Calculated properties

15R-silicon carbide in R3m, no. 160 by LDA -> calculated direct band gap 3.216 eV [measured: SiC (3C, F-43m): smallest direct gap = 6.0 eV (298 K)]
AsI₂PZn₄ in I-4, no. 82 by HSEsol -> calculated band gap Eg 2.46 eV
CoHfSn in F-43m, no. 216 by r2SCAN -> density 10.40 g/cc, formation energy ΔEcp relative to the most competing phases 38 meV atom⁻¹, cohesive energy 5.14 eV atom⁻¹, density of states at the Fermi level 1.25 per eV per atom
(111) Os₃Pa surface in Pm-3m, no. 221 by PBE -> work function 4.10 eV
KO₃Pa in Pnma, no. 62 by HSE06 -> calculated minimum vertical gap between the valence and conduction bands 5.02 eV
Ta4C2PO2 in P63/mmc by r²SCAN+rVV10 -> net spin moment 0.00 μB per atom
rock-salt lanthanum monosulfide, -2.4% (001) biaxial strain, out-of-plane dimension fixed by PBEsol -> room-temperature resistivity 12.5 μΩ·cm [measured: unstrained LaS (NaCl type, Fm-3m): resistivity = 30 μΩ cm]
Ag₂SbTe₄Tl₃ in C2/m, no. 12 by HSE06 -> calculated band gap Eg 0.55 eV
Cr₂O₆Ta in P2₁, no. 4 by r²SCAN+U+rVV10 fit to orders, Monte Carlo -> Curie temperature TC by total-energy mapping 334 K
Sc2MgNi2 in P4/mbm by PBE -> density 4.43 g/cc, formation energy ΔEcp relative to the most competing phases 4 meV atom⁻¹, cohesive energy 4.25 eV atom⁻¹, density of states at the Fermi level 0.89 per eV per atom
Cl₆NaOs₂ in C2/m, no. 12 by r2SCAN -> formation energy from the elements -0.72 eV atom⁻¹
Li2PtSn in F-43m by r2SCAN -> hyperbolic bandwidth 0.00 eV, CIE 1976 a,b chroma 39, lightness in CIE L*a*b* colour space 90, a* -3, CIELAB yellow-blue coordinate b* 39, minimum plasma frequency over polarization directions 7.35 eV
COTi₂ in R-3m, no. 166 by r2SCAN -> solar absorptivity of a planar surface 39 %, −ε′/ε″ (450 nm) 0.00, reflectance at 450 nm 29 %, reflectivity difference ΔR between polarisations at λ = 450 nm 17 points
rock-salt scandium nitride in Fm-3m, no. 225, at 6 gigapascals by PBEsol -> atomic volume 10.8 Å³ per atom [measured: ScN (Fm-3m) at ambient pressure: volume = 11.39 Å³/atom (diffraction)]
ordered Cs₀.₇₅Na₀.₂₅Cl in Pm-3m, no. 221 by PBEsol -> Voigt–Reuss–Hill shear modulus 7.25 GPa, Young's modulus E in the Hill approximation 18.87 GPa, frequency of the highest optical mode at Γ in the computed cell 133.4 cm⁻¹, Poisson's ratio (Hill) 0.302, aggregate compressional wave velocity VP 2.879 km/s, polycrystalline shear wave velocity 1.534 km/s
Lu₅Ni₂Sb in I4/mcm, no. 140, interstitial hydrogen atom by r2SCAN -> E_bind (single H interstitial) 1.13 eV, volume change on inserting one H atom 2.1 Å^3, M_tot(host cell + one H atom) − M_tot(host cell) 0.00 μB
TaWSe2S2 in P-6m2 by r2SCAN -> formation energy from the elements -0.91 eV atom⁻¹
CsCl-type CaTl by PBEsol -> K0 38 GPa
Ta3Te2 in P4/nmm by r²SCAN+rVV10 -> density 11.79 g/cc, formation energy ΔEcp relative to the most competing phases 89 meV atom⁻¹, cohesive energy 6.21 eV atom⁻¹, density of states at the Fermi level 0.74 per eV per atom
zircon-type yttrium orthovanadate by PET-OMAD-S (machine-learned potential) -> Voigt–Reuss–Hill shear modulus 49.56 GPa, Young's modulus E in the Hill approximation 132.3 GPa, elastic stiffness coefficient c11 238.7 GPa, elastic stiffness coefficient c12 49.78 GPa, elastic stiffness coefficient c13 83.84 GPa, elastic stiffness coefficient c33 306.4 GPa [measured: Young's modulus = 133 GPa, C11 = 244.5 GPa (zircon, 300 K, ultrasonic), C12 = 48.9 GPa, C13 = 81.2 GPa, C33 = 313.7 GPa (zircon, 300 K, ultrasonic)]
TiCrAs in P4/nmm by r2SCAN -> atomic volume 15.0 Å³ per atom
Se₄SnSr₂ in I4₁/a, no. 88 by HSE06 -> calculated band gap Eg 2.88 eV
Cs2LiTlF6 in P-3m1 by r2SCAN -> atomic volume 19.0 Å³ per atom
GaAs (dopant: Mg, doping density: 10^18.3/cm³, growth: 520 °C at anion share 0.9) by VASP (PBEsol with hybrid band edges) -> log10 of the hole concentration in cm⁻³ 18.29, decimal logarithm of the compensation charge density in cm⁻³ 16.18, μ − μ_sat 0.169 eV
Li2HfBr6 in C2/m by r²SCAN+rVV10 -> hole effective mass in the heaviest direction 8.02 m0, energy separation between the highest and second-highest valence bands at the VBM k-point 0.31 eV, smallest splitting between the lowest and next conduction bands near the conduction band minimum 0.11 eV, minimum VB1–VB2 splitting over states near the VBM 0.21 eV, abs(Ec↑ − Ec↓) 0.00 eV, depth of the highest opposite-spin valence state below the valence band maximum 0.00 eV
Cu₃LuSe₃ in P-31m, no. 162 by r2SCAN -> formation energy from the elements -0.82 eV atom⁻¹
CaCu₄Sn in F-43m, no. 216 by r2SCAN -> atomic volume 15.5 Å³ per atom
Cl₆CuHRb₂ in I4/mmm, no. 139 by HSE06 -> calculated band gap Eg 1.81 eV
SbSi in P4/nmm, no. 129, wavelength: 633, thickness: 10 by PBEsol -> minimum plasma frequency over polarization directions 8.70 eV, reflectance at 633 nm 74 %, −ε′/ε″ (633 nm) 0.62, lightness in CIE L*a*b* colour space 89, a* 2, CIELAB yellow-blue coordinate b* -6
cesium chloride (CsCl) in R-3m, no. 166 by r²SCAN+D3(BJ) -> calculated band gap Eg 5.86 eV [measured: CsCl (Pm-3m): band gap = 8.2 eV]
Au₂Eu₃Sb₄Zn₂ in P-3m1, no. 164 by r²SCAN+rVV10 -> density 8.45 g/cc, formation energy ΔEcp relative to the most competing phases 7 meV atom⁻¹, cohesive energy 3.47 eV atom⁻¹, density of states at the Fermi level 0.17 per eV per atom
LiFe2OCl5 in Cm by r²SCAN+U+rVV10 -> density 2.97 g/cc